Calculated properties

Crystal; Symmetry; System; Theory; Remark; Result; experimental value
Al2S2Te; I4_1md, #109; -; HSE06; -; energy of formation -1.0 eV per atom; -
In2USnCl8; P-1, #2; -; r2SCAN+rVV10; -; magnetisation 0.064 T; -
Sr3Hg2; P4/mbm; -; r2SCAN; -; energy of formation -0.5 eV per atom; -
InNbB2O6; Pmn21; holes; r2SCAN with spin–orbit coupling; -; "highest power factor over relaxation time (300 K) 6.1 ×10¹⁰ W/(m K² s); highest power factor over relaxation time (600 K) 14 ×10¹⁰ W/(m K² s); highest power factor over relaxation time (900 K) 22 ×10¹⁰ W/(m K² s)"; -
CaY2Cu6; P6/mmm, #191; (10-10) slab, film thickness 6.3 Å; SG4; doubtful: it includes the strain energy of another functional's geometry; surface energy 1.4 J/m²; -
LuYTl6; P4/mmm, #123; -; PET-OMAD-S (machine-learned potential); -; "shear modulus (Hill average) 15.67 GPa; Young's modulus (Hill average) 42.63 GPa; elastic constant C11 63.72 GPa; elastic constant C12 45.96 GPa; elastic constant C13 43.70 GPa; elastic constant C33 63.48 GPa"; -
Ta5NbRu2; I4/mmm, #139; -; PBEsol; -; bulk modulus 240 GPa; -
ZnAuF5; P-1; -; r2SCAN; -; "electron Frohlich coupling 6.62; hole Frohlich coupling 5.21; hole polaron binding 221 meV; mean longitudinal polar phonon 39 meV"; -
Pd6Ge2Si; P-6, #174; -; MACE-MPA-0 (machine-learned potential); -; lowest optical phonon at the zone centre (negative if imaginary) 29.46 cm⁻¹; -
HgBeS2; Cm, #8; -; BEEF-vdW; -; mean electron mass 0.20 electron masses; -
FeCo3Ni3B3; P63mc; double counting: fixed, bands: r2scan, kelvin: 600; r2SCAN+DMFT at 600 K with a fixed double counting, paramagnetic; -; "paramagnet's gap by DMFT 0.0 eV; paramagnet's largest lasting local moment along one axis by DMFT 1.05 μB; largest instantaneous local moment along one axis by DMFT 1.97 μB"; -
CaMgPd; Pnma, #62; -; r2SCAN; -; "colour CIELAB (L*) 87; colour CIELAB (a*) -1; colour CIELAB (b*) 11; colour CIELAB (C*) 11"; -
Pn-3m Ag2O (110)/R3m BaTiO3 (11-20) heterojunction; -; -; r2SCAN+rVV10 with HSE06 band edges; -; "valence offset (film less substrate) 1.59 eV; conduction offset (film less substrate) -1.05 eV"; -
OsGe; P213; temperature: 300, mass of: Os, mass: 101.1; Boltzmann equation in r2SCAN, with Os's mass set to 101.1; -; "mean lattice thermal conductivity at 300 K by the Boltzmann equation in r2SCAN, with one element's mass changed 10.84 W/(m K); lattice thermal conductivity in its best direction at 300 K by the Boltzmann equation in r2SCAN, with one element's mass changed 10.84 W/(m K); lattice thermal conductivity in its worst direction at 300 K by the Boltzmann equation in r2SCAN, with one element's mass changed 10.84 W/(m K); ratio of the best direction's lattice thermal conductivity to the worst's at 300 K by the Boltzmann equation in r2SCAN, with one element's mass changed 1.00; mean lattice thermal conductivity with one isotope of each element at 300 K by the Boltzmann equation in r2SCAN, with one element's mass changed 11.09 W/(m K); mean width of the phonons, as a share of their frequency, at 300 K by the Boltzmann equation in r2SCAN, with one element's mass changed 0.74 %"; -
Cs2Na2HgSb2; R-3m, #166; -; PBEsol; -; volume 43 Å³ per atom; -
CdInAsS; R3m, #160; n-type carriers; HSE06 with spin–orbit coupling; -; "Seebeck coefficient at 300 K (doping 1e+18 per cm³) -184 μV/K; Seebeck coefficient at 300 K (doping 1e+19 per cm³) -59 μV/K"; -
a-C95H5 (ρ = 3.152 g/cm³); -; -; r2SCAN+rVV10; a learned potential made the glass; "Young's modulus 761.128 GPa; mean coordination 3.761; mean bond length 1.521 Å; formation energy 0.572 eV/atom; pressure 13.414 GPa"; -
P-3m1 MgO2H2 (0001) with a P-6m2 WC (10-11) overlayer; -; -; r2SCAN+rVV10 with HSE06 band edges; this method failed a lab check: a barrier's change between two metals on one substrate; "electron barrier 1.83 eV; hole barrier 4.72 eV"; -
NaInSi2O6; C2/c, #15; -; r2SCAN; -; "rms displacement at 298 K (Si, a) 0.064 Å; rms displacement at 298 K (Si, b) 0.071 Å; rms displacement at 298 K (Si, c) 0.062 Å; rms displacement at 298 K (O, a) 0.082 Å; rms displacement at 298 K (O, b) 0.090 Å; rms displacement at 298 K (O, c) 0.082 Å"; -
GaAlN2; P3m1, #156; -; r2SCAN; -; "powder d 1.21 pm/V; largest d with pump and harmonic polarised alike 1.78 pm/V; Miller ratio 0.023 pm/V"; -
U2V2O9(SeO4)2; P-1, #2; (011) slab; band alignment in G0W0 (on r2SCAN's bands); -; "surface ionisation energy by G0W0 9.06 eV; surface electron affinity by G0W0 4.92 eV"; -
sodium zinc orthophosphate; P2_1/c, #14; -; HSE06; -; "electronic permittivity 2.33; refractive index 1.53; birefringence 0.008; reflectance below the gap 0.043; electronic polarisability 7.00 Å³ per formula unit"; -
CuAlSnSe4; I-4, #82; -; r2SCAN with spin–orbit coupling; The undoped crystal's own electrons and holes change the coefficient by 10 μV/K or more up to 10¹⁸ per cm³ at 900 K, and the second set's often at heavier doping and lower temperature too. Those values hang on the gap, and on giving electrons and holes the same relaxation time. r2SCAN usually makes a gap too narrow. HSE06 gives these bands a gap of 1.52 eV; "undoped conductivity over relaxation time (600 K) 0.00082 ×10¹⁸ per Ω m s; undoped conductivity over relaxation time (900 K) 0.030 ×10¹⁸ per Ω m s"; -
rock-salt NaF; Fm-3m; on the r2SCAN structure; r2SCAN with independent particles and G0W0's gap, where absorption reaches 1 per μm; -; calculated optical gap 11.82 eV; optical gap 10.71 eV
Mg2Cr3O8; P-1; -; r2SCAN+U; -; bulk modulus 146 GPa; -
Mo2SnS2Se4; P3m1, #156; -; r2SCAN+rVV10; -; lowest optical phonon at the zone centre (negative if imaginary) -52.54 cm⁻¹; -
UHg2; P6/mmm, #191; -; r2SCAN; -; "mean Bader charge (U) 1.21 e; mean Bader charge (Hg) -0.61 e"; -
Ba2Lu(BO3)2Cl; P2_1/m, #11; -; r2SCAN; -; "mean Bader charge (Ba) 1.62 e; mean Bader charge (Lu) 2.28 e; mean Bader charge (B) 2.40 e; mean Bader charge (O) -1.58 e; mean Bader charge (Cl) -0.83 e"; -
caesium metavanadate; Pbcm, #57; -; r2SCAN; -; "highest phonon frequency 999 cm-1; highest longitudinal phonon frequency at gamma 999 cm-1; mean phonon frequency 338 cm-1; Debye temperature of the mean phonon frequency 649 K; widest phonon gap 156 cm-1; zero point energy 62.9 meV/atom"; -
V6GaAl; Amm2; -; r2SCAN; -; "mean Bader charge (V) 0.24 e; mean Bader charge (Ga) -1.07 e; mean Bader charge (Al) -0.35 e"; -
Zr6AuTe2; P-62m, #189; -; r2SCAN; -; states at the Fermi level 0.49 per eV per atom; -
Ba2Cu2Cd2S5; C2/m, #12; H_i, growth conditions giving the lowest defect formation energy; r2SCAN with HSE06 band edges; -; formation energy with Fermi level in mid gap 1.52 eV; -